DFT results

crystal & symmetry & system & method & remark & result & experiment \\
\hline
Y$_4$ThAs$_5$ & #71 & - & r2SCAN & - & twice the first moment of the Eliashberg function α²F(ω) in r2SCAN 67 meV²; Allen-Dynes logarithmic average frequency ω$_{ln}$ calculated with the r2SCAN functional 18.3 meV & - \\
ordered BaBr$_{1.5}$Cl$_{0.5}$ & #224 & - & r2SCAN+rVV10 & - & m$_e$* (DOS) 1.8 m_e; effective conduction band density of states (300 K) 6.1e+19 cm⁻³; CB1–CB2 separation 0.00 eV; effective mass of a hole (m*$_h$) 1.1 m_e; valence band DOS mass 4.5 m_e; effective density of states at the valence band edge at 300 K 2.4e+20 cm⁻³ & - \\
Ti$_2$VFe$_5$B$_2$ & #127 & - & r2SCAN & - & bare plasma frequency ω$_{pl}$ 1.75 eV; rms electron group velocity at E$_F$ 1.74 ×10⁵ m/s; bulk resistivity × electron mean free path 29.7 ×10⁻¹⁶ Ω m²; smallest intraband plasma frequency 1.50 eV; largest principal value of ω$_p$ 2.16 eV; best-axis ρλ 18.2 ×10⁻¹⁶ Ω m² & - \\
aluminum orthoniobate (AlNbO$_4$) & #12 & - & HSE06 & - & electronic part of the relative permittivity (ε$_{el}$) 3.75; index of refraction 1.94; birefringence 0.043; reflectivity below the band gap 0.102; clamped-ion polarisability 8.06 Å³ per formula unit & - \\
RbTc3Br10 & C2/m & - & r2SCAN+rVV10 & - & avg. Bader charge (Rb) 0.85 e; avg. Bader charge (Tc) 1.01 e; avg. Bader charge (Br) -0.39 e & - \\
RbCuHfSe$_2$S & #63 & for T = 300 K & r2SCAN & - & median heat-carrier MFP 15 nm; median group speed of heat-conducting phonon modes 2.0 km/s; τ$_{median}$ of heat-conducting phonons 8.3 ps & - \\
CaMgAlPN$_4$ & #82 & (100) face & r2SCAN & - & surface energy 2.33 J m⁻² & - \\
LaTiGe$_3$ & #194 & (10-12) face & r2SCAN & - & WF 3.91 eV & - \\
Mn$_3$(SeO$_3$)$_4$ & #2 & - & HSE06 & - & maximum magnitude of the atomic-sphere moment μ(Mn) 4.20 μ_B & - \\
HfCu$_2$Si$_2$ & #139 & - & LDA & - & average DOS within approximately ±0.2 eV of the Fermi level 0.255 states/eV per atom & - \\
ZnCl2 & P42/nmc & - & r2SCAN+rVV10 & - & lattice strain on going from bulk to free-standing monolayer -0.7 %; bulk interlayer spacing 5.28 Å; d$_{min}$ (interlayer, atom to atom) 3.65 Å & - \\
CaZnGe2O6 & C2/c & - & r2SCAN + spin-orbit coupling & - & valence-band spin-splitting energy 0.00 meV; spin-splitting parameter α of the valence band 0.00 eV Å; CB spin splitting 0.00 meV; k-linear conduction-band spin-splitting coefficient 0.00 eV Å & - \\
Ba$_3$Rh$_2$O$_9$ & #167 & for T = 300 K & r2SCAN & - & grain-interior phonon thermal conductivity parallel to a at 100 nm grain size 1.8 W/(m·K); lattice thermal conductivity κ$_L$ of an individual 100 nm crystallite along the b axis 1.8 W/(m·K); lattice thermal conductivity along the c axis within a single 100 nm grain 1.8 W/(m·K) & - \\
MoSSe & #8 & +2.25% (100) biaxial strain, out-of-plane dimension fixed & rVV10 & without LO-TO splitting & highest optical phonon frequency at Γ 399 cm⁻¹ & MoSSe (Janus 2H-type monolayer, P3m1): highest zone-centre phonon 441 cm⁻¹ (monolayer, 298 K, Raman) \\
defect chalcopyrite zinc indium selenide & - & holes & HSE06 + spin-orbit coupling & - & Seebeck coefficient S at T = 600 K and doping concentration 1e+18 cm⁻³ 615 μV/K; Seebeck coefficient S at T = 600 K and doping concentration 1e+19 cm⁻³ 419 μV/K; Seebeck coefficient S at T = 600 K and doping concentration 1e+20 cm⁻³ 234 μV/K; Seebeck coefficient S at T = 600 K and doping concentration 1e+21 cm⁻³ 96 μV/K & - \\
weberite-type La3TaO7 & Cmcm & +1% uniaxial strain along [100] & PBEsol & - & volume per atom 14.7 Å^3/atom & - \\
VTiSi4 & F222 & -3% biaxial strain in the (001) plane & MACE-MPA-0 (machine-learned potential) & - & volume per atom 12.6 Å^3/atom & - \\
Zn8GaAl2 & C2/m & - & r2SCAN & - & product of resistivity and electron mean free path along the least favourable axis 8.03 ×10⁻¹⁶ Ω m² & - \\
TlCaUCl$_6$ & #163 & - & r2SCAN+U & - & saturation magnetization 0.12 T & - \\
Ti$_2$Rh$_3$Zn & #123 & - & r2SCAN & - & product of resistivity and electron mean free path along the least favourable axis 69.0 ×10⁻¹⁶ Ω m² & - \\
C$_{16}$H$_{10}$N$_4$O$_2$ & #2 & - & r2SCAN+rVV10 & - & electron effective mass 8.10 m_e & - \\
Bi$_6$O$_8$S & #148 & - & r2SCAN & - & V$_{zz}$(Bi) -60.8 ×10²¹ V/m²; asymmetry parameter of the electric field gradient at Bi 0.31; magnitude of the Bi quadrupole coupling constant 620 MHz; position of the highest-frequency peak in the bismuth NQR spectrum 103 MHz; V$_{zz}$(S) -1.53 ×10²¹ V/m²; asymmetry parameter of the electric field gradient at S 0.00 & - \\
Pb$_3$SnS$_4$ & #51 & - & PBE0 & doubtful: it includes the strain energy of another functional's geometry & ΔE relative to the Pmn21 configuration 4.064 meV per atom & - \\
PtAgSn$_2$ & #164 & - & r2SCAN & - & avg. Bader charge (Pt) -1.13 e; avg. Bader charge (Ag) -0.14 e; avg. Bader charge (Sn) 0.63 e & - \\
Bi$_2$SbTe$_3$ & #164 & - & r2SCAN+rVV10 & - & C$_{abs}$/V of a small sphere in water (400–700 nm) 7.0 μm²/μm³; C$_{abs}$/V of a small sphere in water (700–1350 nm) 1.7 μm²/μm³ & - \\
Na3MnSiO4(BO3) & P21/m & - & r2SCAN+U & - & theoretical bandgap energy 2.46 eV & - \\
SrMn$_2$(PO$_4$)$_2$ & #2 & - & r2SCAN+U & - & magnetization M 0.00 μ_B/atom & - \\
ordered Hg$_{0.5}$Cd$_{0.5}$Te & #31 & electrons as charge carriers & r2SCAN + spin-orbit coupling & The undoped crystal's own electrons and holes change the coefficient by 10 μV/K or more up to 10¹⁸ per cm³ at 600 K and up to 10¹⁸ at 900 K, and the second set's often at heavier doping and lower temperature too. Those values hang on the gap, and on giving electrons and holes the same relaxation time. r2SCAN usually makes a gap too narrow. HSE06 gives these bands a gap of 0.45 eV & Seebeck coefficient S at T = 300 K and doping concentration 1e+18 cm⁻³ -91 μV/K; Seebeck coefficient S at T = 300 K and doping concentration 1e+19 cm⁻³ -39 μV/K & - \\
CsNpTiS$_4$ & #2 & - & r2SCAN+rVV10 shifted to the HSE06 gap & - & theoretical absorption onset relative to the band gap 0.02 eV; direct-transition absorption onset at α = 10 × 10⁴ cm⁻¹ 2.63 eV; direct absorption coefficient at 589 nm 0.00 per μm; ideal solar cell efficiency for a 0.5 μm thick absorber with direct absorption only 12.9 % & - \\
Ga$_4$AsPSb$_2$ & #82 & uniaxial ε_[100] = +1.5%, ε$_⊥$ = 0 & PBEsol & - & energy difference ΔE with respect to the unstrained lattice 1.697 meV per atom; σ$_{uniaxial}$ (tensile > 0) 1.462 GPa & - \\
D022 HfGa3 & I4/mmm & - & r2SCAN & - & percent change in lattice parameter a per 1% change in volume 0.31; percent expansion of the c axis for 1% volume expansion 0.38 & - \\
Y$_4$Zr$_3$O$_{12}$ & #2 & for T = 300 K & r2SCAN & - & median heat-carrier MFP 56 nm; median group speed of heat-conducting phonon modes 3.6 km/s; τ$_{median}$ of heat-conducting phonons 11 ps & - \\